Computed values

In5As3Se3 in Pmm2 by DFT-HSE06 => theoretical electronic band gap 0.9 eV
SrNi2Sn2 in I4/mmm by DFT-HSE06 => theoretical electronic band gap 0.0 eV
indium vanadium telluride (InV4Te8) in C2/m by r²SCAN+rVV10 => theoretical electronic band gap 0.0 eV
BCAO (BaCo2(AsO4)2) in R-3 by DFT-HSE06 => theoretical electronic band gap 3.8 eV
intermetallic Au2GaSn2 in Cmc21, +2.4% [010] uniaxial strain, lateral dimensions fixed by DFT-HSE06 => theoretical electronic band gap 0.0 eV
Fe2Pt2NiAuCu2 in P-4m2, 1 + 1 superlattice by PBEsol+SOC => theoretical electronic band gap 0.0 eV
ScNbO4 in C2/c by DFT-HSE06 => theoretical electronic band gap 4.9 eV; vs measured: ScNbO4 (monoclinic wolframite-type, P2/c): band gap = 4.8 eV (powder, UV-vis diffuse reflectance)
europium ytterbium nitride (Eu2YbN2) in P-3m1 by DFT-HSE06 => theoretical electronic band gap 0.0 eV